Simulation summary

Task: estimate the PBEsol0 result for PbTe (P6₃/mmc, hexagonal) (-2% uniaxial strain along [0001]) (remark: doubtful).
Answer: onset of strong absorption (10 per μm) 2.228 eV, reflectance at 589 nm 46.34 %, refractive index at 589 nm 5.254, extinction coefficient at 589 nm 0.231, refractive index at 193 nm 0.753 and extinction coefficient at 193 nm 2.254
Experiment gives unstrained PbTe (Fm-3m) a refractive index of 5.5 (at 10600 nm, 298 K).

Task: estimate the DFT (PBEsol) result for scheelite LiYF₄.
Answer: isotropic shear modulus 32.6 GPa, isotropic Young's modulus 86.5 GPa, isotropic Poisson's ratio 0.329, elastic constant C11 122 GPa, elastic constant C12 54.5 GPa and elastic constant C13 62.7 GPa
When it is measured, the shear modulus is 35 GPa (Voigt average of ultrasonic elastic constants), the Young's modulus is 75 GPa (tetragonal, single crystal, 300 K), the Poisson's ratio is 0.32, the C11 is 121 GPa (single crystal), the C12 is 60.9 GPa (single crystal) and the C13 is 52.6 GPa (tetragonal, single crystal, 298 K).

Q: What does r2SCAN with HSE06's shift give for a-Se₆₈In₁₈Ge₁₄ (remark: a learned potential made the glass)?
A: The refractive index at 1550 nm is 2.622.

Task: estimate the HISS result for a neutral Sc vacancy (site 2 of 2) in LiSc2TaO6 (R3) (70-atom cell) (remark: doubtful).
Answer: calculated widest gap near the Fermi level 3.121 eV

Task: estimate the the RPA on formation and cohesion (on r2SCAN's orbitals) result for Au8Cd (I4/mmm).
Answer: cohesive energy by the RPA 3.10 eV per atom and formation energy by the RPA -0.07 eV per atom

Q: What does DFT (r2SCAN) give for a neutral P vacancy (V_P) in LiCaP₃O₉ (P1̄, triclinic) (site 2i at 0.28 0.84 0.45, P-rich)?
A: The unrelaxed formation energy is 15.86 eV and the change of net moment is 3 μB.

Q: What does r2SCAN+rVV10 give for CuSeO₃ (C2/m, monoclinic)?
A: The hole mass (along b) is 1.8 m_e, the hole mass (at 11° from [10−1]) is 2.1 m_e and the hole mass (at 6° from [101]) is 9.6 m_e.

Q: What does r2SCAN+rVV10 give for Cr3OsS4 (P-1) (remark: doubtful: it includes the strain energy of another functional's geometry)?
A: The formation energy is -0.41 eV/atom.

Q: What does DFT (r2SCAN) give for Cs4U2V2O13 (Pmmn)?
A: The shear modulus is 18.5 GPa, the Young's modulus is 47.0 GPa, the Poisson ratio is 0.27, the density is 5.27 g/cm³, the hydrostatic bulk modulus is 32.1 GPa and the universal anisotropy index is 0.37.

Q: What does DFT (r2SCAN) give for YRuPd₂B (P4/mmm, tetragonal)?
A: The absorption of a small sphere in water (400 to 700 nm) is 13 μm²/μm³ and the absorption of a small sphere in water (700 to 1350 nm) is 3.9 μm²/μm³.

Task: estimate the r2SCAN+U result for MgNiGa₄O₈ (R3m, rhombohedral).
Answer: Curie Weiss temperature -32 K

Task: estimate the DFT (r2SCAN) result for Ti₁₀Sn₆Si (P3̄1m, trigonal).
Answer: mean Bader basin volume (Ti) 12.5 Å³, mean Bader basin volume (Sn) 27.6 Å³ and mean Bader basin volume (Si) 23.2 Å³

Task: estimate the r2SCAN+rVV10 result for Rb₃Bi₃USe₈ (R3̄m, rhombohedral).
Answer: nearest neighbours (U–Se) 2.86 Å, nearest neighbours (Bi–Se) 2.95 Å and nearest neighbours (Rb–Se) 3.41 Å

Task: estimate the r2SCAN+rVV10 result for Ba3SbBO3 (P63/mmc).
Answer: bulk over shear modulus 1.72, longitudinal sound speed 4.21 km/s, transverse sound speed 2.41 km/s, mean sound speed 2.68 km/s, Debye temperature 275 K and minimum lattice thermal conductivity 0.60 W/(m K)

Task: estimate the DFT (r2SCAN) result for ScFe₁₀Si₂ (Immm, orthorhombic).
Answer: elastic constant (C44) 70.0 GPa, elastic constant (C55) 77.9 GPa and elastic constant (C66) 92.9 GPa

Task: estimate the hybrid DFT (HSE06) result for Cu₂TiS₃(201̄) surface (C2/m, monoclinic) (terminated by S over S and Ti, from the bulk band edges).
Answer: surface ionization energy 5.87 eV

Task: estimate the DFT (r2SCAN) result for BaMg2PtGe (I4mm).
Answer: nearest neighbours (Pt–Ge) 2.57 Å, nearest neighbours (Mg–Pt) 2.76 Å and nearest neighbours (Ba–Ge) 3.45 Å

Q: What does DFT (r2SCAN) give for PdSO₄ (P4₂/m, tetragonal)?
A: The mean Bader basin volume (Pd) is 20.0 Å³, the mean Bader basin volume (S) is 3.5 Å³ and the mean Bader basin volume (O) is 14.6 Å³.

Task: estimate the DFT (r2SCAN) result for Ag₃Al₄ (R3̄m, rhombohedral).
Answer: resistivity times mean free path along worst axis 15.0 ×10⁻¹⁶ Ω m²

Q: What does G0W0@r2SCAN give for NaGa(SeO₄)₂ (C2/m, monoclinic)?
A: The calculated band gap by G0W0 is 6.10 eV.

Task: estimate the PET-MAD-S 1.6 (machine-learned potential) result for Ba₂P (I4/mmm, tetragonal).
Answer: bulk modulus 33 GPa

Q: What does DFT (LDA) give for Cu₂STe (R3m, rhombohedral)?
A: The volume is 19.5 Å³/atom.

Task: estimate the DFT (PBEsol) result for the (110) surface of MgZrRh2 (Fm-3m).
Answer: surface energy 1.92 J/m2

Task: estimate the DFT (r2SCAN) result for Mg3CdO4 (Cmmm).
Answer: nearest neighbours (Mg–O) 2.09 Å and nearest neighbours (Cd–O) 2.27 Å

Task: estimate the r2SCAN+U result for Sr2AlGeRu2O10 (Pc).
Answer: bulk modulus 124 GPa

Task: estimate the r2SCAN+rVV10 with HSE06 band edges result for a Cu interstitial (Cuᵢ) in CuAsO₄ (C2/m, monoclinic) (remark: further charges may be stable).
Answer: unpaired electrons (charge +3) 0.00, unpaired electrons (charge +2) 1 and unpaired electrons (charge +1) 0.00

Task: estimate the DFT (r2SCAN) result for Ba₆NiPd(101̄1) surface (P3̄1c, trigonal) (terminated by half a plane of Ni over Ba).
Answer: work function 2.25 eV

Task: estimate the DFT (r2SCAN) result for the (011) surface of ZnAu2F8 (P21/c) (ending in F over F, Au, F and F).
Answer: filled surface states above valence top 1.09 eV and tensile surface stress averaged over directions 0.2 N/m

Task: estimate the rVV10 result for TiSnTe₆ (Pm, monoclinic).
Answer: density 6.198 g/cm³, mean distance to the nearest neighbour 2.873 Å, lattice constant a 6.090 Å, lattice constant b 3.834 Å, lattice constant c 10.70 Å and β of the conventional cell 90.10 °

Task: estimate the r2SCAN+rVV10 with HSE06 band edges result for a Se vacancy (V_Se) in MgZnSe₂ (I4̄2d, tetragonal).
Answer: zero phonon line (electron capture at charge +1) 1.67 eV, relaxation energy (electron capture at charge +1) 1.17 eV, mean phonon energy (electron capture at charge +1) 16 meV, lower bound on the Huang Rhys factor (electron capture at charge +1) 75.1 and classical barrier to nonradiative capture (electron capture at charge +1) 0.05 eV

Task: estimate the hybrid DFT (HSE06) result for Ca4AgAuN2 (C2/m) (2 + 2 superlattice).
Answer: calculated band gap 0.00 eV

Q: What does r2SCAN+rVV10 with HSE06 band edges give for Pt₃Sn (111) bonded to LiGaO₂ (010)?
A: The electron barrier is 2.32 eV.